ScCrO₄ (I4₁/amd, #141) | r2SCAN | mean atomic volume 11.6 Å^3/atom
KNa₂CuBr₄ (Cmcm, #63) | r2SCAN+rVV10 | mean atomic volume 26.8 Å^3/atom
AgSe (C2/m, #12) | r2SCAN-L | mean atomic volume 22.4 Å^3/atom
Fe2AlB2 (Cmmm) | r2SCAN | mean atomic volume 9.0 Å^3/atom [observed: volume 9.28 Å³/atom (diffraction)]
Sc₂InN (Cmcm, #63) | r2SCAN | mean atomic volume 16.9 Å^3/atom
Sc₂CoPd (P4/mmm, #123) | HSE06 | mean atomic volume 17.2 Å^3/atom
RbOs₂O₈ (P-1, #2) | r2SCAN+rVV10 | mean atomic volume 16.2 Å^3/atom
Li₄FeGeO₆ (C2, #5) | r2SCAN+U | mean atomic volume 8.5 Å^3/atom